First-principles data

zinc blende GaN in F$\bar{4}$3m, Ga-on-N antisite defect (Ga$_{N}$) | HSE06 (remark: further charges may be stable) | (0/−) charge transition level above the VBM: 2.79 eV
cubic Li$_{2}$AuTl in F$\bar{4}$3m | r2SCAN + SOC (remark: The undoped crystal's own electrons and holes change the coefficient by 10 μV/K or more up to 10²¹ per cm³ at 300 K, up to 10²¹ at 600 K and up to 10²¹ at 900 K, and the second set's often at heavier doping and lower temperature too. Those values, of which some even have their sign reversed, hang on the overlap, and on giving electrons and holes the same relaxation time. r2SCAN can close a real gap. HSE06 gives these bands no gap) | σ/τ at zero doping and T = 300 K: 980 ×10¹⁸ per Ω m s | σ/τ at zero doping and T = 600 K: 970 ×10¹⁸ per Ω m s | σ/τ at zero doping and T = 900 K: 970 ×10¹⁸ per Ω m s
tetragonal MnFe$_{4}$ in I4/mmm | OFR2 | E$_{form}$: 0.03 eV per atom
Y4ScAu5 in P4/mmm, (110) surface, 7.4 Å film | r2SCAN | DOS near E$_{F}$ (about ±0.2 eV): 0.824 states/eV per atom
Pt2Si3 in P63/mmc | r2SCAN | position of the reflectivity dip: 480 nm | reflectance at the dip minimum: 40 %
KLa2CuSe4 in Cmcm | r2SCAN+rVV10 | energy above hull (E$_{hull}$): 7 meV per atom | E$_{coh}$ per atom: 4.86 eV per atom | density ρ: 5.10 g/cm^3
double perovskite Gd$_{2}$MgTiO$_{6}$ | r2SCAN | m$_{e}$* along b: 2.4 m_0 | electron mass 10° off the c-axis: 6.3 m_0 | effective mass of electrons at an angle of 10° to the normal of the (100) plane: 18 m_0
tetragonal Zn$_{2}$GaPN$_{4}$ in I$\bar{4}$, p-type conduction | HSE06 + SOC | thermoelectric power at 600 K and a carrier density of 1e+18 cm⁻³: 736 μV K⁻¹ | thermoelectric power at 600 K and a carrier density of 1e+19 cm⁻³: 538 μV K⁻¹ | thermoelectric power at 600 K and a carrier density of 1e+20 cm⁻³: 343 μV K⁻¹ | thermoelectric power at 600 K and a carrier density of 1e+21 cm⁻³: 171 μV K⁻¹
tetragonal Ba$_{2}$AuGa$_{3}$Sn$_{4}$ in P$\bar{4}$m2 | r2SCAN | E$_{form}$: -0.48 eV per atom
LiCaAlN2 in P21/c, pH: 7 | a Pourbaix diagram (r2SCAN, with tabulated energies of ions and oxides) | aqueous decomposition free energy ΔG$_{pbx}$ at 1.23 V and pH 7: 3.26 eV per atom | fraction of non-O, non-H atoms dissolved or released as gas at pH 7 and 1.23 V: 80 %
CsK2Sb in Fm-3m | r2SCAN | G$_{H}$: 9.70 GPa | Young's modulus E in the Hill approximation: 23.83 GPa | elastic stiffness c11: 23.81 GPa | elastic stiffness c12: 10.06 GPa | elastic stiffness c44: 12.21 GPa
chalcostibite CuSbS$_{2}$ in Pnma, under uniaxial strain of +1% in the [001] direction | TASK | calculated smallest valence-to-conduction band gap at the same k-point: 1.371 eV [lab value: unstrained CuSbS2 (Pnma): smallest direct gap = 1.6 eV (300 K, optical absorption)]
tetragonal Zr$_{2}$Pd$_{9}$Te in P4/mmm | r2SCAN | zirconium electric field gradient (V$_{zz}$): -0.16 ×10²¹ V/m² | zirconium electric field gradient (EFG) asymmetry parameter: 0.00 | Zr NQCC (absolute value): 0.676 MHz | highest Zr NQR frequency: 0.203 MHz
monoclinic Ca$_{3}$P$_{3}$N$_{7}$ in P2/c, absolute temperature 300 K | r2SCAN | force from third-order IFCs as % of that from second-order IFCs at classical thermal displacements: 12 | Γ$_{4ph}$ as a percentage of Γ$_{total}$ for heat-carrying phonons: 19 | tunnelling contribution as a percentage of thermal conductivity: 35
rhombohedral SrNi$_{4}$As$_{2}$ in R$\bar{3}$m | r2SCAN | Sr 4d partial density of states at the Fermi level per eV per Sr atom: 0.23 | Ni 3d partial density of states at the Fermi level per eV per Ni atom: 0.74 | As 4s partial density of states at the Fermi level per eV per As atom: 0.022 | As 4p partial density of states at the Fermi level per eV per As atom: 0.32
orthorhombic Mg$_{2}$ZnSe$_{2}$S in Cmc2$_{1}$ | HSE06 | calculated band gap: 3.54 eV
rhombohedral Sr$_{2}$NiRh in R3m | r2SCAN + SOC | m$_{orb}$(Ni) for M ∥ c: 0.014 μB | orbital moment of Ni for a-axis magnetisation: 0.017 μB
BaNiF5 in P212121 | r2SCAN+U | average on-site IFC (Ba): 90 N/m | average on-site IFC (Ni): 504 N/m | average on-site IFC (F): 121 N/m
trigonal CaIr$_{2}$P$_{2}$ in P3$_{2}$21, (10$\bar{1}$0)-oriented surface, P-terminated, with Ca beneath, from the bulk band edges | HSE06 | surface electron affinity (EA): 3.24 eV
monoclinic Mn$_{3}$CoAsP$_{3}$ in Pm | r2SCAN | cobalt electric field gradient (V$_{zz}$): 0.98 ×10²¹ V/m² | cobalt electric field gradient (EFG) asymmetry parameter: 0.21 | Co NQCC (absolute value): 9.92 MHz | highest Co NQR frequency: 2.12 MHz | arsenic electric field gradient (V$_{zz}$): -10.8 ×10²¹ V/m² | arsenic electric field gradient (EFG) asymmetry parameter: 0.61
tetragonal Y$_{4}$Au$_{3}$Li in P4/mmm | PBEsol | elastic stiffness c33: 87.39 GPa | elastic stiffness c44: 32.88 GPa | Poisson's ratio (Voigt–Reuss–Hill average): 0.291 | isotropic aggregate V$_{P}$: 3.530 km s⁻¹ | aggregate shear-wave velocity V$_{S}$: 1.917 km s⁻¹ | elastic Debye temperature θ$_{D}$: 224.0 K
orthorhombic CaTi$_{2}$O$_{5}$ in Pmmn | r2SCAN | calcium electric field gradient (V$_{zz}$): -3.37 ×10²¹ V/m² | calcium electric field gradient (EFG) asymmetry parameter: 0.36 | Ca NQCC (absolute value): 3.33 MHz | highest Ca NQR frequency: 0.704 MHz | titanium electric field gradient (V$_{zz}$): -1.78 ×10²¹ V/m² | titanium electric field gradient (EFG) asymmetry parameter: 0.67
rhombohedral K$_{3}$Y$_{3}$TiSe$_{8}$ in R$\bar{3}$m | r2SCAN+rVV10 | effective mass of electrons: 2.30 m_0
CaZn4Al2 in I4/mmm, (101) surface, 4.1 Å film | optB88-vdW (remark: doubtful) | WF: 4.60 eV